Compound	Symmetry	Case	experiment	Functional	Result
Hg3Se2Cl2	No. 199	T/K = 300	-	r²SCAN+rVV10	κ_lat 0.62 W/m·K; isotopically pure lattice thermal conductivity 0.62 W/m·K; lattice thermal conductivity κL for 100 nm grains 0.48 W/m·K; lattice component of thermal diffusivity 0.41 mm²/s; isochoric heat capacity Cv 1.51 MJ/(m³ K); anharmonic phonon linewidth as a percentage of phonon frequency (weighted by heat capacity) 5.7
LuIrFeB2	No. 119	-	-	MACE-MPA-0 (machine-learned potential)	elastic stiffness constant C44 102.2 GPa; Voigt-Reuss-Hill Poisson ratio ν_VRH 0.033; longitudinal sound velocity vl (polycrystalline) 4.029 km s⁻¹; polycrystalline shear wave velocity 2.801 km s⁻¹; Debye temperature from elastic wave velocities 391.3 K
Lu2CCl2	No. 166	-	-	r²SCAN+rVV10	zz component of the Cl electric-field-gradient tensor in its principal axis system 0.74 ×10²¹ V/m²; asymmetry parameter η of the Cl EFG tensor 0.00; size of the Cl NMR quadrupolar coupling CQ 1.47 MHz; maximum chlorine nuclear quadrupole resonance (NQR) frequency 0.735 MHz
Fe2Ni3	No. 12	-	Fe0.4Ni0.6 (alloy, Fm-3m): saturation moment per atom 1.5 μB (magnetisation)	r²SCAN	saturation magnetic polarisation Js 1.67 T; spin polarization at the Fermi level -59 %
NiP2Se6	No. 5	-	-	r²SCAN+rVV10	mean Bader effective charge QB of Ni 0.55 e; mean Bader effective charge QB of P 0.36 e; mean Bader effective charge QB of Se -0.21 e
Nb2Te2S	P21/m	-	-	r²SCAN	colour parameter L* 70; CIELAB a* (+ red, − green) 0.00; b* coordinate in CIELAB colour space -1; colour coordinate C* (CIELAB) 1
RhGeTe4	P2/m	-	-	r²SCAN+rVV10	ρ_calc 7.52 g/cc; signed distance to the hull of all other phases (positive above) 25 meV/atom; cohesive energy per atom 3.57 eV atom⁻¹; density of states at the Fermi energy 0.37 per eV per atom
ZnAl2GeSb4	I-42m	temperature: 600, bands: hse06, carriers: electrons, doping: 19	-	strained cells' stresses (r²SCAN)	P-wave modulus (AMSET input) 97 GPa